| formula | space group | case | measured | theory | result |
|---|---|---|---|---|---|
| tetragonal YCoC | No. 131 | double counting: fixed, bands: pbesol, kelvin: 600 | YCoC (P42/mmc): band gap 0 eV (a metal, no gap), Sommerfeld coefficient 14.01 mJ/(mol K²) | PBEsol+DMFT at 600 K with a fixed double counting, paramagnetic | PM-state E_gap (DMFT) 0.0 eV; mass enhancement m*/m from DFT+DMFT 2.30; Sommerfeld coefficient γ per formula unit from DMFT 21.9 mJ/(mol K²); largest PM-state long-lived site magnetic moment along one axis calculated with DMFT 0.70 μ_B; largest DMFT instantaneous on-site magnetic moment (z component) 1.55 μ_B |
| Sc6FeTe2 | P-62m | double counting: fixed, kelvin: 600 | Sc6FeTe2 (P-62m): band gap 0 eV (a metal, no gap), Sommerfeld coefficient 72.99 mJ/(mol K²) (from 1.9 to 3.5 K, from the heat capacity, on a polycrystal) | PBEsol+DMFT at 600 K with a fixed double counting, paramagnetic | PM-state E_gap (DMFT) 0.0 eV; mass enhancement m*/m from DFT+DMFT 1.10; Sommerfeld coefficient γ per formula unit from DMFT 24.7 mJ/(mol K²); largest PM-state long-lived site magnetic moment along one axis calculated with DMFT 0.40 μ_B; largest DMFT instantaneous on-site magnetic moment (z component) 1.87 μ_B |
| B20 MnSi | No. 198 | - | band gap 0 eV (a metal, no gap), Sommerfeld coefficient 36 mJ/(mol K²) (B20, helical magnetic state) | PBEsol+DMFT at 600 K with a fixed double counting, paramagnetic | PM-state E_gap (DMFT) 0.0 eV; mass enhancement m*/m from DFT+DMFT 2.05; Sommerfeld coefficient γ per formula unit from DMFT 13.3 mJ/(mol K²); largest DMFT instantaneous on-site magnetic moment (z component) 2.05 μ_B; largest PM-state long-lived site magnetic moment along one axis calculated with DMFT 0.81 μ_B |
| V2AlC MAX phase | No. 194 | - | band gap 0 eV (MAX phase, a metal, no gap), Sommerfeld coefficient 9.08 mJ/(mol K²) (MAX phase, low-temperature heat capacity) | r2SCAN+DMFT at 600 K with a fixed double counting, paramagnetic | PM-state E_gap (DMFT) 0.0 eV; mass enhancement m*/m from DFT+DMFT 1.21; Sommerfeld coefficient γ per formula unit from DMFT 7.0 mJ/(mol K²); largest DMFT instantaneous on-site magnetic moment (z component) 1.77 μ_B; largest PM-state long-lived site magnetic moment along one axis calculated with DMFT 0.09 μ_B |
| PdTe | P42/mmc | double counting: fixed, bands: pbesol, kelvin: 600 | PdTe (NiAs type, P63/mmc): band gap 0 eV (a metal, no gap); PdTe (P63/mmc): Sommerfeld coefficient 6.3 mJ/(mol K²) (below 10 K, from the heat capacity, on a polycrystal) | PBEsol+DMFT at 600 K with a fixed double counting, paramagnetic | PM-state E_gap (DMFT) 0.0 eV; mass enhancement m*/m from DFT+DMFT 1.00; Sommerfeld coefficient γ per formula unit from DMFT 0.7 mJ/(mol K²); largest PM-state long-lived site magnetic moment along one axis calculated with DMFT 0.02 μ_B; largest DMFT instantaneous on-site magnetic moment (z component) 0.71 μ_B |
| 211 MAX phase Nb2AlC | - | - | band gap 0 eV (a metal, no gap), Sommerfeld coefficient 6 mJ/(mol K²) (MAX phase, low-temperature heat capacity) | PBEsol+DMFT at 600 K with a fixed double counting, paramagnetic | PM-state E_gap (DMFT) 0.0 eV; mass enhancement m*/m from DFT+DMFT 1.10; Sommerfeld coefficient γ per formula unit from DMFT 4.4 mJ/(mol K²); largest DMFT instantaneous on-site magnetic moment (z component) 1.70 μ_B; largest PM-state long-lived site magnetic moment along one axis calculated with DMFT 0.10 μ_B |